Calculations on Cd3BiClI2 (Pm) with DFT-HSE06 yield a cell volume per atom of 40.8 Å³ per atom. With DFT-r2SCAN, we obtain for As₂K₂MoO₉ (P2₁/c, no. 14) a modulus of elasticity in shear of 19.3 GPa, a modulus of elasticity of 49.5 GPa, a Poisson's ratio ν of 0.28, a ρ of 3.49 g/cm^3, a bulk modulus of elasticity of 33.1 GPa and a universal anisotropy factor AU of 2.1. Calculations on Nb2CSb MAX phase (P63/mmc) with mBEEF yield an E_form of -0.47 eV/atom. Calculations on Al₅Pd₄Y₂ (Fmmm, no. 69) with DFT-r2SCAN yield a cell volume per atom of 18.2 Å³ per atom. Calculations on Ag₂Cu₇(100) surface (C2/m, no. 12) (20.8 Å thick) with DFT-HSE06 yield an electron work function of 4.25 eV. Calculations on BiCGaO₅ (P1̄, no. 2) with r2SCAN+rVV10 yield a calculated band-gap energy of 4.10 eV. As measured, Br2ClU (phase not stated) has a formation enthalpy of -191.9 kcal/mol (298 K, relative to gaseous Br2 or I2, inferred from tabulated entropies). With r2SCAN+rVV10, we obtain for Br₂ClU (Cmcm, no. 63) an energy above the hull (EAH) of 10 meV atom⁻¹, a cohesive energy of the solid of 4.53 eV/atom, a ρ of 6.23 g/cm^3 and a formation energy with SOC of -1.915 eV/atom. With DFT-PBEsol, we obtain for monoclinic ferric arsenate(010) surface (12.2 Å thick) (remark: not the ground state) a VBM depth below vacuum of 6.60 eV. Calculations on AsCa₂PZn (Cmc2₁, no. 36) with DFT-r2SCAN yield a me* of 0.38 m0. Calculations on the (010) surface of Y3Mg2RhIr2In (Amm2) (ending in Mg over YRhIn) with DFT-r2SCAN yield an electron work function of 3.36 eV. Calculations on Nb_Al in monoclinic aluminum niobate with r2SCAN with HSE06 band edges yield a number of unpaired electrons per defect of charge +2 of 0.00, a number of unpaired electrons per defect of charge +1 of 1, a number of unpaired electrons per defect of charge -1 of 1 and a number of unpaired electrons per defect of charge -2 of 0.00. Calculations on Sc4HfRu (P4/mmm) with DFT-r2SCAN yield an absorptive part of the interband relative permittivity at 3 eV of 12 and an absorptive part of the interband relative permittivity at 5 eV of 7.7. Calculations on N₇Ti₃Zr₄ (P1̄, no. 2) with optB88-vdW yield a DOS within ~0.4 eV of EF of 0.388 states/eV per atom. With DFT-PBEsol, we obtain for Mg3Zn3S5Se (Cm) a me* of 0.20 m0. Calculations on BiSSbSe₂ (C2/m, no. 12) with rVV10 yield a cell volume per atom of 28.1 Å³ per atom. Calculations on HgLiTe₂Tl (C2/m, no. 12) with r2SCAN+SOC yield a spin-orbit-induced spin splitting in the valence band of 0.00 meV, a k-linear spin-splitting coefficient of the valence band of 0.00 eV Å, a CB spin splitting of 0.00 meV and a CB spin-splitting coefficient α of 0.00 eV Å. With DFT-PBEsol, we obtain for Al₂As₃Ga₂Sb (Fmm2, no. 42) a calculated direct band gap of 0.664 eV. As measured, PbWO4 (I41/a) has a volume of 14.91 Å³/atom (diffraction). Calculations on scheelite-type lead tungstate with SevenNet-0 (machine-learned potential) yield a cell volume per atom of 15.8 Å³ per atom. Calculations on Ba₂GaPd₃Sn₄ (P4̄m2, no. 115) with DFT-r2SCAN yield a wavelength at the reflectance minimum of 410 nm and a dip reflectance of 37 %. Calculations on Cu₄Ga₂Sc (R3̄m, no. 166) with DFT-r2SCAN yield an average partial charge on scandium by Bader partitioning of 1.54 e, an average partial charge on copper by Bader partitioning of -0.19 e and an average partial charge on gallium by Bader partitioning of -0.38 e. Calculations on InP/Cd₀.₁₈₇₅Mg₀.₈₁₂₅S₀.₁₂₅Se₀.₈₇₅, pseudomorphic on InP(110) with HSE06+SOC yield a valence band offset Ev(first layer) − Ev(second layer) of 1.193 eV, a calculated band gap Eg of the first layer of 1.384 eV and a calculated band gap Eg of the second layer of 3.072 eV. With HSE06+SOC, we obtain for holes in CuSe₃SrY (Cmcm, no. 63) a Seebeck coefficient S at T = 300 K and doping concentration 1e+18 cm⁻³ of 449 μV K⁻¹, a Seebeck coefficient S at T = 300 K and doping concentration 1e+19 cm⁻³ of 262 μV K⁻¹, a Seebeck coefficient S at T = 300 K and doping concentration 1e+20 cm⁻³ of 125 μV K⁻¹ and a Seebeck coefficient S at T = 300 K and doping concentration 1e+21 cm⁻³ of 37 μV K⁻¹. Calculations on Cs₂N₄NiO₁₂ (P1̄, no. 2) with r2SCAN+U yield an energy above the hull (EAH) of 0.0 meV atom⁻¹ and a ρ of 3.15 g/cm^3. With DFT-HSE06, we obtain for Ag₂CsI₃ (Pnma, no. 62) a calculated minimum direct band gap of 3.36 eV, a calculated band gap including spin-orbit coupling of 3.06 eV and a calculated spin-orbit-corrected direct band-gap energy of 3.06 eV.